Simulation summary

Q: What does PET-MAD-S 1.6 (machine-learned potential) give for 3C-carborundum (15 GPa) (remark: without LO-TO splitting)?
A: The ω_max(Γ) is 819 cm⁻¹.
Measurements on SiC (3C (zinc blende), F-43m) at ambient pressure find a highest zone-centre phonon of 797.5 cm⁻¹ (292 K, FTIR reflectance).

Q: What does GGA-PBEsol give for tin silicide (SnSi₂) [P3m1, no. 156] (remark: without LO-TO splitting)?
A: The ω_max(Γ) is 457 cm⁻¹.

Q: What does HSE06+D3 give for AsTeI [R3m] (remark: without LO-TO splitting)?
A: The ω_max(Γ) is 236 cm⁻¹.

Q: What does GFN1-xTB (tight binding) give for zinc-blende aluminium arsenide ((110) biaxial strain, ε∥ = +1.5%, ε⊥ = 0) (remark: without LO-TO splitting)?
A: The ω_max(Γ) is 321 cm⁻¹.
In the lab, unstrained AlAs (zinc blende, F-43m) shows a highest zone-centre phonon of 363 cm⁻¹ (Raman).

Q: What does PET-MAD-S 1.6 (machine-learned potential) give for AlNbC [R3m] (remark: without LO-TO splitting)?
A: The ω_max(Γ) is 623 cm⁻¹.

Task: estimate the GGA-PBE result for rock-salt potassium bromide (remark: without LO-TO splitting).
Answer: ω_max(Γ) 101 cm⁻¹
In the lab, KBr (Fm-3m) shows a highest zone-centre phonon of 115 cm⁻¹ (film, far-infrared transmission).

Task: estimate the r2SCAN meta-GGA result for Lu(SeO₃)F [P2₁/m, no. 11] (remark: without LO-TO splitting).
Answer: ω_max(Γ) 870 cm⁻¹

Q: What does r2SCAN meta-GGA give for K5ReO6 [C2/m] (remark: without LO-TO splitting)?
A: The ω_max(Γ) is 757 cm⁻¹.

Q: What does r2SCAN+rVV10 give for KZnP [P63/mmc] (remark: without LO-TO splitting)?
A: The ω_max(Γ) is 329 cm⁻¹.

Task: estimate the PET-OMAD-S (machine-learned potential) result for the Ti-Ag-Ga compound TiAgGa₂ [P4/mmm, no. 123] (remark: without LO-TO splitting).
Answer: ω_max(Γ) 242 cm⁻¹

Q: What does GGA-PBEsol give for scandium gallium aluminum nitride (ScGaAlN₃) [I4mm, no. 107] (under +1.5% shear between [110] and [001]) (remark: without LO-TO splitting)?
A: The ω_max(Γ) is 711 cm⁻¹.

Task: estimate the GGA-PBEsol result for rutile zinc(II) fluoride (+3% (001) biaxial strain) (remark: without LO-TO splitting).
Answer: ω_max(Γ) 476 cm⁻¹
In the lab, unstrained ZnF2 (rutile, P42/mnm) shows a highest zone-centre phonon of 522 cm⁻¹ (B2g Raman).